r²SCAN+rVV10 run on (100)-oriented tetragonal ordered Mg0.2Cd0.8Te surface (I-4m2, No. 119), MgCd4Te5 termination above MgCd4Te5 finished: outward shift δz of outer Te atoms with respect to mid-slab = 0.22 Å, outward shift δz of outer Cd atoms with respect to mid-slab = -0.60 Å, outward shift δz of outer Mg atoms with respect to mid-slab = -0.54 Å
r²SCAN+rVV10 run on monoclinic CsNaZnI4 (P21/m, No. 11) finished: formation energy per atom = -1.23 eV atom⁻¹
r²SCAN+rVV10 run on rhombohedral TlSbTe2 (R-3m, No. 166) finished: formation energy relative to the convex hull = 0.0 meV/atom, cohesive energy Ec = 2.78 eV atom⁻¹, density = 7.25 g/cm³, E_form (SOC) = -0.209 eV atom⁻¹; vs observed: density = 7.34 g/cm³ (X-ray density)
r²SCAN+rVV10 shifted to the HSE06 gap run on monoclinic Tl3Pb2TaS6 (C2/m, No. 12) finished: long-wavelength refractive index = 3.33, high-frequency relative permittivity = 11.1, refractive index at 589 nm = 4.53, zero-frequency electronic birefringence Δn(0) = 0.102, birefringence at a wavelength of 589 nm = 0.449, direct optical absorption onset E_onset at 1 μm⁻¹ = 1.80 eV
r2SCAN meta-GGA run on tetragonal CaSc2Rh3 (P4/mmm, No. 123) finished: ⟨V_Bader⟩(Ca) = 12.7 Å3, ⟨V_Bader⟩(Sc) = 10.1 Å3, ⟨V_Bader⟩(Rh) = 24.1 Å3
r2SCAN meta-GGA run on tetragonal Fe2NiRh9 (P4/mmm, No. 123) finished: minimum nickel–rhodium bond distance d_min = 2.65 Å, nearest-neighbour spacing d(Rh–Rh) = 2.65 Å, minimum iron–rhodium bond distance d_min = 2.66 Å
r2SCAN meta-GGA run on tetragonal ordered BeTe0.6Se0.4 (I-4m2, No. 119) finished: compression modulus = 66 GPa
r²SCAN+rVV10 run on GaScB6N8 (Pmm2), at 1 GPa finished: unit-cell edge length a = 2.657 Å, length of lattice vector b = 11.80 Å, c lattice constant = 4.908 Å, density = 3.146 g/cm³, ⟨dNN⟩ = 1.515 Å, mean distance between the scandium site and the 3 closest atoms = 1.804 Å
r²SCAN+U run on RbTlCr2V6O16 (P1) finished: density = 5.38 g/cm³, decomposition energy (negative if stable) = 18 meV/atom
PBE0 run on m-ZrO2, Y substitutional on Zr next to a Sr substitutional on Zr (remark: the host may rearrange around Sr_Zr–Y_Zr(-1); the host may rearrange around Sr_Zr(0)) finished: binding energy of the complex for Sr_Zr[0] + Y_Zr[-] -> (Sr_Zr-Y_Zr)[-] (positive means attraction) = 0.46 eV
MACE-MPA-0+D3(BJ) (machine-learned potential) run on orthorhombic TeO2 (Pmc21, No. 26) (remark: doubtful: it relaxed to a cell whose proportions differ from the given one's by over 8%) finished: atomic volume = 15.4 A^3/atom; vs observed: TeO2 (P41212): volume = 14.70 Å³/atom (diffraction)
vdW-DF3-opt1 run on orthorhombic Rb2WClI2Br3 (Fmm2, No. 42), +1% [100] uniaxial strain finished: DOS within ~0.2 eV of EF = 1.207 states/eV per atom